First-principles data

Au4Cu4Pd5 in I4/m, No. 87 was studied in HSE06 hybrid DFT, where its calculated E_gap equals 0.0 eV.

Sm3TbP4O16 in Cm, No. 8 was studied in HSE06 hybrid DFT (remark: 4f levels left out), where its calculated E_gap equals 7.6 eV.

CsCF5 in Amm2, No. 38 was studied in HSE06 hybrid DFT, where its calculated E_gap equals 6.3 eV.

Within HSE06 hybrid DFT, Sr4BiO13P3 in P21/m, No. 11 is found to have a calculated E_gap of 5.5 eV.

GaCoFe in I4mm, No. 107 was studied in WC, where its calculated E_gap equals 0.0 eV.

Within LC-ωPBE, SnNb2O6 in C2/c (on the r2SCAN structure) is found to have a calculated E_gap of 7.3 eV. Experiment gives it a band gap of 2.3 eV.

Within HSE06 hybrid DFT, gallium(II) sulfide in R-3m, No. 166 is found to have a calculated E_gap of 2.4 eV. Experiment gives GaS (3-layer polytype, R-3m) a band gap of 2.55 eV (film, room-temperature photoluminescence).

MnSc2GeO6 in R3, No. 146 was studied in BEEF-vdW, where its calculated E_gap equals 1.8 eV.